DFT results

At the DFT-r2SCAN level, Hf$_3$TaMn$_8$ (P1, #1) shows an energy above the convex hull of 27 meV atom⁻¹, an E$_{coh}$ per atom of 4.54 eV atom⁻¹, a density of states at the Fermi level of 0.70 per eV per atom, a bare Sommerfeld coefficient of 19.9 mJ/(mol K²), a density ρ of 10.35 g cm⁻³ and a ΔE$_f$ with SOC of -0.142 eV atom⁻¹.
According to DFT-PBEsol, RuSn (Pm$\bar{3}$m, #221) has an isotropically averaged linear thermal expansion coefficient (TEC) at 300 K of 9.388 10⁻⁶/K, a mean Gruneisen parameter ⟨γ⟩ (300 K) of 2.224, a C$_P$(T = 300 K) of 49.00 J/(mol K) and a third-law entropy at 298.15 K of 69.06 J/(mol K).
According to PBEsol+DMFT, TaCrB$_4$ (P6/mmm, #191) has a Sommerfeld coefficient of 15.264 mJ/(mol K²).
According to PBEsol+DMFT, a thin (10$\bar{1}$0)-oriented layer of V$_2$W (about 11 Å thick ({211} on the underlying cubic axes)) has a Sommerfeld coefficient of 12.426 mJ/(mol K²).
At the DFT-r2SCAN level, Ca$_2$PdSn$_6$ (Amm2, #38) shows an energy above the convex hull of 50 meV atom⁻¹, an E$_{coh}$ per atom of 3.53 eV atom⁻¹, a density of states at the Fermi level of 0.38 per eV per atom, a bare Sommerfeld coefficient of 8.10 mJ/(mol K²), a density ρ of 6.14 g cm⁻³ and a ΔE$_f$ with SOC of -0.438 eV atom⁻¹.
At the DFT-r2SCAN level, CsK2Cu2F7 (I4/mmm) shows an energy above the convex hull of 58 meV atom⁻¹, an E$_{coh}$ per atom of 3.79 eV atom⁻¹, a density of states at the Fermi level of 0.16 per eV per atom, a bare Sommerfeld coefficient of 4.6 mJ/(mol K²) and a density ρ of 4.31 g cm⁻³.
According to PBEsol+DMFT, Pd$_2$TeSe$_6$ (P$\bar{3}$1m, #162) has a Sommerfeld coefficient of 11.700 mJ/(mol K²).
At the DFT-r2SCAN level, TiTaNbAl (F$\bar{4}$3m, #216) shows a min. optical phonon freq. at Γ (imag. as negative) of 142.4 cm⁻¹, an isotropically averaged linear thermal expansion coefficient (TEC) at 300 K of 6.726 10⁻⁶/K, a mean Gruneisen parameter ⟨γ⟩ (300 K) of 1.410, a C$_P$(T = 300 K) of 95.00 J/(mol K) and a third-law entropy at 298.15 K of 124.00 J/(mol K).
According to DFT-r2SCAN, K$_2$HgCl$_4$·H$_2$O (Pbam, #55) has a vibrational contribution to the entropy at 50 K of 61 J/(mol K), a vibrational contribution to the entropy at 100 K of 146 J/(mol K), a vibrational contribution to the entropy at 200 K of 267 J/(mol K), a vibrational contribution to the entropy at 298 K of 347 J/(mol K), a vibrational contribution to the entropy at 600 K of 497 J/(mol K) and a vibrational contribution to the entropy at 1000 K of 612 J/(mol K).
According to DFT-r2SCAN, ZrCo$_2$Pd (P4/mmm, #123) has an energy above the convex hull of 165 meV atom⁻¹, an E$_{coh}$ per atom of 5.07 eV atom⁻¹, a density of states at the Fermi level of 0.52 per eV per atom, a bare Sommerfeld coefficient of 4.92 mJ/(mol K²) and a density ρ of 9.22 g cm⁻³.
According to DFT-r2SCAN, Ni$_3$Zn$_3$Ga (R$\bar{3}$m, #166) has an energy above the convex hull of 46 meV atom⁻¹, an E$_{coh}$ per atom of 3.28 eV atom⁻¹, a density of states at the Fermi level of 0.34 per eV per atom, a bare Sommerfeld coefficient of 5.60 mJ/(mol K²) and a density ρ of 8.11 g cm⁻³.
According to DFT-r2SCAN, V$_2$Ru$_3$Pt (I4$_1$/amd, #141) has an energy above the convex hull of 124 meV atom⁻¹, an E$_{coh}$ per atom of 5.88 eV atom⁻¹, a density of states at the Fermi level of 1.16 per eV per atom, a bare Sommerfeld coefficient of 16.38 mJ/(mol K²), a density ρ of 12.11 g cm⁻³ and a ΔE$_f$ with SOC of -0.234 eV atom⁻¹.
According to PBEsol+DMFT, ZrPdGa (P6$_3$/mmc, #194) has a Sommerfeld coefficient of 3.774 mJ/(mol K²).
According to DFT-r2SCAN, Ag$_2$CoSn$_3$Se$_8$ (R$\bar{3}$m, #166) has an energy above the convex hull of 4 meV atom⁻¹, an E$_{coh}$ per atom of 3.24 eV atom⁻¹, a density of states at the Fermi level of 0.20 per eV per atom, a bare Sommerfeld coefficient of 6.7 mJ/(mol K²), a density ρ of 6.14 g cm⁻³ and a ΔE$_f$ with SOC of -0.350 eV atom⁻¹.
According to PBEsol+DMFT, Ba$_2$NiCu$_3$Si$_2$ (P3m1, #156) has a Sommerfeld coefficient of 8.808 mJ/(mol K²).
At the PBEsol+DMFT level, L12 Ni$_3$Ge (Pm$\bar{3}$m, #221) shows a Sommerfeld coefficient of 7.876 mJ/(mol K²).
At the DFT-r2SCAN level, Sr$_2$Ag$_6$Zn$_3$ (R$\bar{3}$c, #167) shows an energy above the convex hull of 0.0 meV atom⁻¹, an E$_{coh}$ per atom of 2.52 eV atom⁻¹, a density of states at the Fermi level of 0.41 per eV per atom, a bare Sommerfeld coefficient of 10.6 mJ/(mol K²) and a density ρ of 7.37 g cm⁻³.
At the DFT-r2SCAN level, SrMg$_8$Ir$_4$ (I4/mmm, #139) shows an energy above the convex hull of 36 meV atom⁻¹, an E$_{coh}$ per atom of 3.70 eV atom⁻¹, a density of states at the Fermi level of 0.53 per eV per atom, a bare Sommerfeld coefficient of 16.4 mJ/(mol K²), a density ρ of 7.20 g cm⁻³ and a ΔE$_f$ with SOC of -0.321 eV atom⁻¹.
At the DFT-r2SCAN level, Co$_3$RuS$_8$ (R$\bar{3}$, #148) shows an energy above the convex hull of 12 meV atom⁻¹, an E$_{coh}$ per atom of 4.19 eV atom⁻¹, a density of states at the Fermi level of 0.31 per eV per atom, a bare Sommerfeld coefficient of 8.8 mJ/(mol K²) and a density ρ of 5.16 g cm⁻³.
According to PBEsol+DMFT, Y2NiZn (P4/mmm) has a Sommerfeld coefficient of 5.564 mJ/(mol K²).
According to PET-OMAD-S (machine-learned potential), Rh$_2$Ni (Immm, #71) has a min. optical phonon freq. at Γ (imag. as negative) of 162.5 cm⁻¹, an isotropically averaged linear thermal expansion coefficient (TEC) at 300 K of 7.977 10⁻⁶/K, a mean Gruneisen parameter ⟨γ⟩ (300 K) of 2.002, a C$_P$(T = 300 K) of 70.83 J/(mol K) and a third-law entropy at 298.15 K of 88.29 J/(mol K).
At the DFT-r2SCAN level, HfTiRh (I4mm, #107) shows an energy above the convex hull of 28 meV atom⁻¹, an E$_{coh}$ per atom of 6.12 eV atom⁻¹, a density of states at the Fermi level of 0.58 per eV per atom, a bare Sommerfeld coefficient of 4.08 mJ/(mol K²), a density ρ of 10.78 g cm⁻³ and a ΔE$_f$ with SOC of -0.630 eV atom⁻¹.
At the r²SCAN+rVV10 level, Bi$_9$Sb (Cm, #8) shows an energy above the convex hull of 4 meV atom⁻¹, an E$_{coh}$ per atom of 2.57 eV atom⁻¹, a density of states at the Fermi level of 0.06 per eV per atom, a bare Sommerfeld coefficient of 1.5 mJ/(mol K²), a density ρ of 9.47 g cm⁻³ and a ΔE$_f$ with SOC of 0.005 eV atom⁻¹.
At the r²SCAN+U level, Cs3Cd2PuBr9 (P-3m1) shows an energy above the convex hull of 54 meV atom⁻¹, a density of states at the Fermi level of 0.25 per eV per atom, a bare Sommerfeld coefficient of 8.7 mJ/(mol K²), a density ρ of 4.76 g cm⁻³ and a Fermi-level density of states g(E$_F$) in the presence of SOC of 0.24 per eV per atom.
According to r²SCAN+rVV10, GeSiSe$_3$ (P$\bar{3}$1m, #162) has a constant-volume heat capacity at 50 K of 45.5 J/(mol K), a constant-volume heat capacity at 100 K of 81.0 J/(mol K), a constant-volume heat capacity at 200 K of 106.5 J/(mol K), a constant-volume heat capacity at 298 K of 115.0 J/(mol K), a constant-volume heat capacity at 600 K of 122.0 J/(mol K) and a constant-volume heat capacity at 1000 K of 123.5 J/(mol K).
According to DFT-r2SCAN, CaYCuAu (Amm2, #38) has an energy above the convex hull of 58 meV atom⁻¹, an E$_{coh}$ per atom of 3.90 eV atom⁻¹, a density of states at the Fermi level of 0.62 per eV per atom, a bare Sommerfeld coefficient of 5.84 mJ/(mol K²), a density ρ of 6.92 g cm⁻³ and a ΔE$_f$ with SOC of -0.531 eV atom⁻¹.
At the DFT-r2SCAN level, Pd3AuIn (Cmcm) shows an energy above the convex hull of 88 meV atom⁻¹, an E$_{coh}$ per atom of 3.96 eV atom⁻¹, a density of states at the Fermi level of 0.41 per eV per atom, a bare Sommerfeld coefficient of 4.80 mJ/(mol K²), a density ρ of 12.51 g cm⁻³ and a ΔE$_f$ with SOC of -0.334 eV atom⁻¹.
At the DFT-r2SCAN level, AlNbO$_4$ (I4$_1$md, #109) shows a constant-volume heat capacity at 50 K of 9.0 J/(mol K), a constant-volume heat capacity at 100 K of 32.4 J/(mol K), a constant-volume heat capacity at 200 K of 79.2 J/(mol K), a constant-volume heat capacity at 298 K of 106.2 J/(mol K), a constant-volume heat capacity at 600 K of 135.6 J/(mol K) and a constant-volume heat capacity at 1000 K of 144.6 J/(mol K). When AlNbO4 (C2/m) is measured, the heat capacity is 98.88 J/(mol K) (polycrystal, 273 K, DSC).
According to DFT-r2SCAN, La$_2$Au$_3$InGa$_4$ (P$\bar{4}$m2, #115) has an energy above the convex hull of 3 meV atom⁻¹, an E$_{coh}$ per atom of 3.93 eV atom⁻¹, a density of states at the Fermi level of 0.36 per eV per atom, a bare Sommerfeld coefficient of 8.4 mJ/(mol K²), a density ρ of 9.84 g cm⁻³ and a ΔE$_f$ with SOC of -0.760 eV atom⁻¹.
According to DFT-r2SCAN, La3Co2Al3 (C2/m) has an energy above the convex hull of 60 meV atom⁻¹, an E$_{coh}$ per atom of 4.34 eV atom⁻¹, a density of states at the Fermi level of 0.49 per eV per atom, a bare Sommerfeld coefficient of 9.12 mJ/(mol K²) and a density ρ of 5.74 g cm⁻³.
According to r²SCAN+rVV10, La$_6$SbAs$_3$Se$_2$ (C2/m, #12) has an energy above the convex hull of 8 meV atom⁻¹, an E$_{coh}$ per atom of 5.53 eV atom⁻¹, a density of states at the Fermi level of 0.32 per eV per atom, a bare Sommerfeld coefficient of 9.0 mJ/(mol K²), a density ρ of 6.20 g cm⁻³ and a ΔE$_f$ with SOC of -1.970 eV atom⁻¹.
At the DFT-r2SCAN level, Ni6AlGe (P4/mmm) shows an energy above the convex hull of 0.0 meV atom⁻¹, an E$_{coh}$ per atom of 4.76 eV atom⁻¹, a density of states at the Fermi level of 0.65 per eV per atom, a bare Sommerfeld coefficient of 12.16 mJ/(mol K²) and a density ρ of 8.53 g cm⁻³.